## tetragonal Li2CN2 in I4/mmm, tetragonal
r²SCAN+rVV10 results
orientation-averaged dn/dp: 5.91 10⁻³ per GPa
largest stress-optical coefficient: 59 per TPa
highest AO figure of merit for longitudinal acoustic waves: 1.57 10⁻¹⁵ s³/kg
highest value of the Brillouin figure n⁷p²/(ρv): 389.2 10⁻⁹ m² s/kg

## hexagonal SiC in P-6m2, hexagonal, -1% isotropic strain within the (0001) plane
DFT-LDA results
strain energy: 6.347 meV per atom
mean biaxial stress (tension positive): -7.798 GPa

## InSbSeTe2 in R3m, sheet, 2 layers
vdW-DF-C09 results
cleavage energy Ecl: 0.5 J/m2

## orthorhombic HgICl in I212121, orthorhombic
r²SCAN+rVV10 results
average volume per atom: 34 Å^3/atom

## hexagonal PdS in P63/mmc, hexagonal
r²SCAN results
ρλ perpendicular to the c-axis: 20.57 10⁻¹⁶ Ω m²
ρλ product along [001]: 8.513 10⁻¹⁶ Ω m²

## CaVOS2 in P-1
r²SCAN results
magnetic moment per atom: 0.0 Bohr magnetons per atom

## face-centered cubic Ti
MACE-MPA-0 (machine-learned potential) results
average volume per atom: 17 Å^3/atom
observed: Ti (P63/mmc): volume = 17.66 Å³/atom (diffraction)

## orthorhombic Li2SiO3 in Cmc21, orthorhombic
an optimally tuned hybrid (PBE-based) results
min. direct gap minus Eg (optimally tuned hybrid DFT): 0.34 eV
optimally tuned short-range exact-exchange fraction: 38.2 %
mean-square spread of the Wannier orbital chosen for optimal tuning: 1.09 Å²

## monoclinic AuCs3Te2 in C2/c, monoclinic
r²SCAN+rVV10 results
orientation-averaged dn/dp: 56.00 10⁻³ per GPa
highest AO figure of merit for longitudinal acoustic waves: 91.5 10⁻¹⁵ s³/kg
highest value of the Brillouin figure n⁷p²/(ρv): 787.9 10⁻⁹ m² s/kg

## trigonal AlBP2 in P3m1, trigonal, +1% equibiaxial strain in (11-20), other strain components zero
GGA-PBEsol results
computed direct band gap: 1.151 eV

## orthorhombic Mn2LiNaCl6 in P21212, orthorhombic
r²SCAN results
maximum altermagnetic splitting ΔE_max: 0.18 eV
average altermagnetic spin splitting: 0.038 eV
energy of the lowest non-altermagnetic order relative to the lowest altermagnetic order: 11.3 meV per magnetic atom

## tetragonal Sn2Co4FeMn in P4/mmm, tetragonal
r²SCAN results
average volume per atom: 13 Å^3/atom

## monoclinic GaFeTe2 in C2/m, monoclinic
HSE results
computed VBM–CBM gap: 0.7 eV

## monoclinic ordered Au3Se0.5S1.5 in Cm, monoclinic
r²SCAN+D4 results
mass density: 9.78 g/cm³

## KLiTe in P4/nmm
PET-OMat-S (machine-learned potential) results
average volume per atom: 30 Å^3/atom
observed: volume = 30.12 Å³/atom (diffraction)

## diamond (C), +0.8% isotropic strain within the (001) plane
WC results
orientationally averaged effective hole mass (harmonic average): 0.341 m0
strain energy: 2.539 meV per atom
mean biaxial stress (tension positive): 8.742 GPa
observed: C (diamond, Fd-3m): hole mass = 1.1 m_e (single crystal, 1e+16 carriers per cm³, 300 K, type IIb, p-type, optical)

## rhombohedral SnPb3Te4 in R-3m, rhombohedral
HSE results
computed VBM–CBM gap: 0.9 eV

## monoclinic PbCo2P2O10H2 in C2/m, monoclinic
r²SCAN+U results
mass density: 5.36 g/cm³

## Na3YBi2 in P-3m1
r²SCAN+rVV10 results
average volume per atom: 27 Å^3/atom

## monoclinic SiHBr in C2/m, monoclinic
r²SCAN+rVV10 results
magnetic moment per atom: 0.0 Bohr magnetons per atom

## monoclinic AgI2AsF6 in P2/m, monoclinic
GGA-PBEsol results
mass density: 4.32 g/cm³
DOS at EF: 0.21 per eV per atom

## hexagonal YbCa4 in P63/mmc, hexagonal
r²SCAN+rVV10 results
maximum on-site magnetic moment: 0.07 μB
magnetization: 0.02 T
magnitude of the spin polarisation of the Fermi-level density of states: 28 %
energy by which FM order is favored over the best competing order: 6 meV per magnetic atom

## orthorhombic IrV3B4 in Pmmm, orthorhombic
r²SCAN results
E_f: -0.8 eV per atom

## tetragonal Ge2Si in I41/amd, tetragonal, +2% isotropic strain within the (001) plane
GGA-PBE results
computed direct band gap: 0.350 eV